First-principles data

Crystal  Symmetry  System  Theory  Remark  Result  experiment
V2O3(SeO3)2  #14  -  r²SCAN  -  electron effective mass along a 3.9 mₑ; effective electron mass in the b direction 13 mₑ  -
Nb4SnC2S  #187  -  r²SCAN  -  modulus of elasticity in shear 89.2 GPa; elastic modulus 230 GPa; Poisson's ratio ν 0.29; D_calc 7.62 g/cm^3; bulk modulus 179 GPa; universal anisotropic index 0.18  -
Sc4AgZn2Ga  #166  -  r²SCAN  -  modulus of elasticity in shear 45.4 GPa; elastic modulus 116 GPa; Poisson's ratio ν 0.27; D_calc 5.36 g/cm^3; bulk modulus 84.7 GPa; universal anisotropic index 1.4  -
La5AuTe4  #87  -  r²SCAN+rVV10  -  lightness (L*) 52; a* 10; CIELAB b* -4; C* 11  -
lithium thioantimonate(III)  #33  -  r²SCAN  signs depend on the cell's orientation  d33 coefficient for second-harmonic generation 3.88 pm/V; d32 coefficient for second-harmonic generation 2.00 pm/V; d31 coefficient for second-harmonic generation 0.02 pm/V  -
Pt3S2Se4  Cm  -  BEEF-vdW  doubtful: it relaxed to a cell whose proportions differ from the given one's by over 8%  E_f -0.35 eV/atom  -
zinc(II) oxalate  #14  holes  r²SCAN+SOC  -  600 K Seebeck coefficient when doped to 1e+18 carriers per cubic centimeter 769 μV K⁻¹; 600 K Seebeck coefficient when doped to 1e+19 carriers per cubic centimeter 571 μV K⁻¹; 600 K Seebeck coefficient when doped to 1e+20 carriers per cubic centimeter 372 μV K⁻¹; 600 K Seebeck coefficient when doped to 1e+21 carriers per cubic centimeter 176 μV K⁻¹  -
yavapaiite-type BaGe(PO4)2  C2/m  -  HSE  -  electronic dielectric constant 2.72; lowest optical phonon frequency at Γ 71 cm⁻¹; highest zone-centre vibrational frequency including the LO shift 1243 cm⁻¹  -
Sr2CdSb2  #36  under uniaxial strain of -0.5% in the [001] direction  r²SCAN  -  softest optical mode frequency at q = 0 (negative if unstable) 52.17 cm⁻¹  -
ordered Cd0.875Hg0.125Se0.125Te0.875  #25  -  GGA-PBEsol  doubtful: the gap is so narrow that the bands may be inverted  CBM effective mass 0.03 mₑ  -
K2AgIrCl6  P-3m1  -  PET-OMat-S (machine-learned potential)  -  softest optical mode frequency at q = 0 (negative if unstable) -37.64 cm⁻¹  -
Hf2PtSe3Te3  #8  sheet, 1-layer  r²SCAN+D3(BJ)+SOC  doubtful: the cells may differ in a second way, such as a distortion that only some of them made, so their differences needn't come from the stated change  calculated lowest direct bandgap 0.396 eV  -
Ba2Cu2CrF12  #2  -  r²SCAN+U  -  number of electrons in occupied 2p states per F atom 5.7; fluorine 2p band centre (filled states only, valence band top at zero) -2.99 eV  -
(010)-oriented BaMg2Ti2O7 surface  #44  terminated by half a layer of BaO over TiO2, from the bulk band edges  r²SCAN  -  surface ionisation energy 4.59 eV  -
Pb2Bi2S5  #164  -  r²SCAN+rVV10  -  hole effective mass mh* in the (001) plane 0.71 mₑ; mh* along c 0.83 mₑ  -
Zn4Al3  #2  -  r²SCAN  -  ωp 11.07 eV; vF,rms 15.8 ×10⁵ m/s; product of resistivity and mean free path 6.56 ×10⁻¹⁶ Ω m²; min. plasma freq. 10.36 eV; Drude plasma energy (maximum over directions) 11.50 eV; ρλ along the most favorable axis 6.12 ×10⁻¹⁶ Ω m²  -
HfNbMo14  #65  -  r²SCAN  -  width of the hyperbolic frequency range 0.00 eV; mean interband ε″ (800–2500 nm) 36  -
Co2Be9Ge  #115  -  r²SCAN  -  D_calc 4.51 g/cm^3; formation energy with respect to competing phases 16 meV/atom; cohesion energy 4.10 eV/atom; DOS at EF 0.06 per eV per atom  -
HfAg  P4/nmm  (100) surface, ending in HfAg over HfAg  r²SCAN  -  scalar surface stress ½ Tr f (positive if tensile) 2.1 N/m  -
SrHf4Se8  #166  -  HSE  -  calculated electronic band gap 0.00 eV  -
Ba6UO8  Fm-3m  -  r²SCAN+U  -  number of interstitial electrons per formula unit 0.06  -
Zr2Fe  #63  -  GGA-PBEsol  -  volume per atom 17.5 Å3/atom  Zr2Fe (I4/mcm): volume = 19.01 Å³/atom (diffraction)
Zn2PdO4  #74  -  HSE06+SOC  -  Seebeck coefficient α at 900 K without doping -427 μV K⁻¹  -
yttrium disilicide  #12  -  r²SCAN  -  mean vibrational wavenumber of the Y sublattice 150 cm⁻¹; mean vibrational wavenumber of the Si sublattice 284 cm⁻¹  -
(001)-oriented Ta8Au surface  #139  film 6.8 angstroms in thickness  HISS  doubtful: it includes the strain energy of another functional's geometry  surface energy 3.10 J/m2  -
TiTa2Ge2  P4/mbm  -  r²SCAN  -  resistivity–mean free path product along the worst axis 36.3 ×10⁻¹⁶ Ω m²  -
Ti8GaSb2  #12  -  r²SCAN  -  total magnetic moment per atom 0.00 Bohr magnetons per atom  -
C2H14F2Fe2N2O10S2  #2  -  r²SCAN+U+rVV10  -  electron density-of-states effective mass 20 mₑ; effective conduction band density of states (300 K) 2.3e+21 per cm³; energy separation to the next conduction band of the same spin 0.04 eV; energy of the opposite-spin conduction band minimum above the CBM 0.01 eV; valence band DOS mass 27 mₑ; effective density of states in the valence band at 300 K 3.5e+21 per cm³  -
Mn2Au4Ni3  #12  -  HSE  -  total magnetic moment per atom 1.32 Bohr magnetons per atom  -
CdZnSe (Cd content 88.6%)  #216  random alloy  r²SCAN+rVV10  -  E_f -0.73 eV/atom  -
CdInAsTe  R3m  -  r²SCAN+rVV10  -  volume per atom 31.1 Å3/atom  -
AgCo7  #123  -  PBEsol+DMFT  -  calculated electronic band gap 0.00 eV  -